Calculated properties

orthorhombic zinc tin nitride (space group Pna21, No. 33) by HSE06 hybrid DFT => calculated smallest direct band-gap energy Eg,dir 1.36 eV
BiSiTe3 (space group R-3, No. 148) by HSE06 hybrid DFT => calculated smallest direct band-gap energy Eg,dir 1.24 eV; vs experimental value: band gap 0.25 eV (infrared absorption edge)
lutetium hydride oxide (space group P4/nmm, No. 129) by HSE06 hybrid DFT => calculated smallest direct band-gap energy Eg,dir 4.29 eV
lead monoselenide (space group P4/nmm, No. 129) by HSE06 hybrid DFT => calculated smallest direct band-gap energy Eg,dir 1.07 eV; vs experimental value: PbSe (rocksalt, Fm-3m): smallest direct gap 0.29 eV (300 K, direct)